Calculations on cubic YSb(100)/rock-salt GdSb(100) with r2SCAN+rVV10 yield a work of interfacial separation of 1.50 J/m², a shortest nearest-neighbour distance across the interface of 3.10 Å and a ΔΦ (YSb relative to GdSb) of -0.02 eV. With r2SCAN meta-GGA, we obtain for ditantalum boride [No. 140] a calculated band gap including spin-orbit coupling of 0.00 eV. Experimentally, it has a band gap of 0 eV (C16 (Al2Cu type), a metal, no gap). With r2SCAN shifted to the HSE06 gap, we obtain for O8 Pr1 Se2 Tl1 [No. 148] a real part of the refractive index at 589 nm with the electric field perpendicular to c of 1.81 and an index of refraction for c-polarized light (589 nm) of 1.83. With rVV10, we obtain for As1 I1 Te1 [No. 186] a lowest q = 0 optical phonon frequency ν_opt (minus sign if imaginary) of 22.18 cm^-1. With r2SCAN + SOC, we obtain for K2Ca(SO4)2 [R-3m] a hole-band spin splitting of 0.00 meV, a spin-splitting parameter α of the valence band of 0.00 eV Å, a CB spin splitting of 0.00 meV and a linear spin-splitting coefficient of the conduction band of 0.00 eV Å. Calculations on MgNi2Sb [Fm-3m] with r2SCAN meta-GGA yield a N_3d(E_F) of Ni in states/(eV·Ni atom) of 0.47, a N_5s(E_F) of Sb in states/(eV·Sb atom) of 0.054 and a N_5p(E_F) of Sb in states/(eV·Sb atom) of 0.36. Calculations on Cu3 Ge1 S4 [No. 31] with HSE06 hybrid DFT yield a calculated band gap E_g of 0.00 eV. Calculations on Cr1 O6 Pd1 Sb1 [No. 102] with r2SCAN+U yield a closest Cr–O contact distance of 1.96 Å, a closest Sb–O contact distance of 1.98 Å and a closest Pd–O contact distance of 1.99 Å. With r2SCAN+rVV10, we obtain for Cs₅LiY₆Se₁₂ (cesium lithium yttrium selenide) [No. 150] a mean surface energy of the equilibrium morphology of 0.37 J/m², a Wulff area fraction of the main facet family of 54 %, an equilibrium crystal shape (ECS) flatness of 2.12, an elongation of the equilibrium crystal shape of 1 and a ΔE_f (5 nm particle) of -1.899 eV atom⁻¹. Calculations on B1 N4 P1 Si1 [No. 146] (+3% biaxial strain in the (10-10) plane) with PET-MAD-S 1.6+D3(BJ) (machine-learned potential) yield an energy relative to the unstrained structure of 29.27 meV per atom and a half-trace of the in-plane stress tensor (compression negative) of 12.87 GPa. With r2SCAN meta-GGA, we obtain for ZrAl7 [Fm-3m] a N_4d(E_F) of Zr in states/(eV·Zr atom) of 1.06 and a N_3p(E_F) of Al in states/(eV·Al atom) of 0.31. With r2SCAN+rVV10, we obtain for Pt₃HgO₆ (platinum mercury oxide) [No. 65] a calculated smallest valence-to-conduction band gap at the same k-point of 0.398 eV. With HISS, we obtain for inverse spinel magnesium indium sulfide [No. 74] (on the r2SCAN structure) a calculated direct band gap of 2.47 eV. Calculations on NaDyS₂ (sodium dysprosium sulfide) [No. 166] with r2SCAN+rVV10 with independent particles and HSE06's gap, where absorption reaches 1 per μm (remark: by direct transitions alone, 0.90 eV above the indirect gap) yield a threshold energy hν for an absorption coefficient of 1 per micron of 4.06 eV. Calculations on C1 In1 O1 Y1 [No. 166] with r2SCAN meta-GGA yield a lowest q = 0 optical phonon frequency ν_opt (minus sign if imaginary) of 67.09 cm^-1. Calculations on conduction electrons in S3 Si1 Tl2 [No. 2] with r2SCAN + SOC yield a thermopower S with 1e+18 carriers/cm³ at 600 K of -669 μV K⁻¹, a thermopower S with 1e+19 carriers/cm³ at 600 K of -471 μV K⁻¹, a thermopower S with 1e+20 carriers/cm³ at 600 K of -275 μV K⁻¹ and a thermopower S with 1e+21 carriers/cm³ at 600 K of -93 μV K⁻¹. With HSE06 hybrid DFT, we obtain for the neutral v_Te defect in S1 Sn1 Te1 [No. 74] (36-atom cell, from the pure elements) (remark: doubtful: it includes the strain energy of another functional's geometry) a formation energy of 0.66 eV. Calculations on Ca₂CuAuP₂ (calcium copper gold phosphide) [No. 187] with r2SCAN meta-GGA yield a mean atoms-in-molecules (AIM) charge on Ca of 1.46 e, a mean atoms-in-molecules (AIM) charge on Cu of -0.07 e, a mean atoms-in-molecules (AIM) charge on Au of -0.69 e and a mean atoms-in-molecules (AIM) charge on P of -1.08 e. Calculations on tantala [No. 59] (at 300 K) with r2SCAN meta-GGA yield a 50% thermal conductivity accumulation frequency of 90 cm^-1 and a 90% thermal conductivity accumulation frequency of 282 cm^-1. With PET-OMAD-S+D3(BJ) (machine-learned potential), we obtain for P2 S1 Se2 [No. 12] (remark: doubtful: it relaxed to a cell whose proportions differ from the given one's by over 8%; without LO-TO splitting) a highest Γ-point phonon frequency of 421 cm^-1. Calculations on tetragonal CoS [P4/nmm] with HSE06 hybrid DFT yield a calculated band gap E_g of 0.00 eV. Calculations on CaPdAlSi₂ (calcium palladium aluminum silicide) [No. 119] with r2SCAN meta-GGA yield an unsigned quadrupole coupling constant (QCC) of Pd of 56.3 MHz, a maximum palladium nuclear quadrupole resonance (NQR) frequency of 16.9 MHz, an EFG V_zz (Al) of -1.15 ×10²¹ V/m², an EFG asymmetry parameter η at the Al site of 0.00, an unsigned quadrupole coupling constant (QCC) of Al of 4.08 MHz and a maximum aluminum nuclear quadrupole resonance (NQR) frequency of 1.23 MHz. Calculations on Cs1 Ni1 P1 S4 [No. 140] with HSE06 hybrid DFT yield a calculated band gap E_g of 2.97 eV. Calculations on the Sc-Au compound ScAu₂ [No. 139] with r2SCAN meta-GGA yield a ΔH_f of -0.88 eV atom⁻¹. Measurements on it find a formation enthalpy of -250.2 kJ/mol (high-temperature direct synthesis calorimetry).